Task: estimate the PBE0 result for cubic rubidium telluride.
Answer: calculated min. direct gap 3.648 eV

Task: estimate the r2SCAN, of the electrons alone, at long wavelengths result for KBaIrH6 in F-43m.
Answer: refractive index 1.826 and birefringence 0.000

Q: What does r2SCAN+U give for Na4Mn2(P2O7)F6 in P2/c?
A: The ρ_calc is 3.20 g/cm³ and the energy above the convex hull of competing phases is -11 meV/atom.

Task: estimate the r²SCAN result for spinel nickel chromite in Fd-3m.
Answer: maximum magnetic moment on an individual atom 2.41 μB and Js 0.65 T
As measured, it has a saturation moment per atom of 0.0471 μB (spinel, 4 K). As measured, NiCr2O4 (Fddd) has an ordered moment of 1.83 μB (for Ni, 2 K, neutron powder diffraction).